DFT results

- K2NaGeOF5 [I4mm]: TASK theoretical bandgap energy 5.87 eV
- Nb4RuMo3 [P4/mmm]: r2SCAN+SOC theoretical bandgap energy 0.00 eV
- wolframite-type ScTaO4 [P2/c], +2% uniaxial strain along [100]: optB88-vdW theoretical bandgap energy 4.10 eV
- Ir3Ge2Te [P21/c], no spin: r2SCAN+rVV10 theoretical bandgap energy 0.00 eV
- In2ZrBr6 [P-31m], at 3 GPa: HSEsol theoretical bandgap energy 1.50 eV
- LaRhSi [P4/nmm], on the lattice of CaRhSi: HSE06 theoretical bandgap energy 0.00 eV [observed: unstrained LaRhSi (cubic, P213): band gap = 0 eV (a metal, no gap)]
- Al2SiCN2 [Cmc21]: evGW0 theoretical bandgap energy 5.75 eV
- US4I [P-1]: HSE06 theoretical bandgap energy 0.16 eV
- Al3TeSe2 [C2/m]: LDA theoretical bandgap energy 1.70 eV
- LiMnP [R-3m]: r2SCANh theoretical bandgap energy 1.88 eV
- CaPb31Se32 [Pm-3m]: r2SCAN+rVV10 theoretical bandgap energy 0.58 eV
- Tl2HgGeSe4 [I-42m]: HSE06 theoretical bandgap energy 1.17 eV [observed: band gap = 1.28 eV (tetragonal I-42m, 300 K, optical absorption)]
- CeVSbO6 [P-31c]: r2SCAN+U theoretical bandgap energy 0.20 eV
- CuZnHgBSe4 [I-4], on the lattice of CuZnHgBS4: MS1 theoretical bandgap energy 0.92 eV
- C14H13BrO4 [P-1]: HSE06 theoretical bandgap energy 3.96 eV
- SrSc4O6 [Cmcm]: HSE06 theoretical bandgap energy 0.00 eV
- Na3MnRh2S6 [C2/m]: HSE06 theoretical bandgap energy 0.99 eV
- Mg2ScTaO6 [R3], +1.5% biaxial strain in the (0001) plane: HSEsol theoretical bandgap energy 5.99 eV
- Be2SiS4 [I-4]: HSE06 theoretical bandgap energy 3.54 eV
- Ta2O5 [Cmmm], -1% biaxial strain in the (001) plane: HSE06 theoretical bandgap energy 3.65 eV [observed: unstrained Ta2O5 (phase not stated): band gap = 4.0 eV]
- NdThCo4 [Pmmm]: r2SCAN (remark: 4f levels left out) theoretical bandgap energy 0.00 eV
- Cu6GeO8 [Fm-3m], at 6 GPa: AM05 theoretical bandgap energy 0.00 eV
- CuAu-ordered GaAlN2 [P-4m2]: r2SCAN theoretical bandgap energy 3.37 eV
- Mo4AuGeC2 [P-6m2], -1.6% uniaxial strain along [11-20]: MS0 theoretical bandgap energy 0.00 eV
- RhPt2Zn4 [I4/mmm]: LDA theoretical bandgap energy 0.00 eV
- NbV4W3 [Pmmm]: r2SCAN theoretical bandgap energy 0.00 eV
- RbTbSe2 [R-3m]: vdW-DF-cx (remark: 4f levels left out) theoretical bandgap energy 1.81 eV
- Cs3VO2(SO4)2 [P2/c]: HSE06 theoretical bandgap energy 4.86 eV
- Ru3CuAl6 (010) surface [Amm2], 8.7 Å film: HSE06 theoretical bandgap energy 0.00 eV
- potassium bismuthate [Pn-3]: r2SCAN theoretical bandgap energy 1.17 eV [observed: KBiO3 (phase not stated): band gap = 2.04 eV]
- Sr2BN2Br [R-3m]: r2SCAN theoretical bandgap energy 2.84 eV
- CsRbTc2O8 [R-3m]: HSE06 theoretical bandgap energy 5.07 eV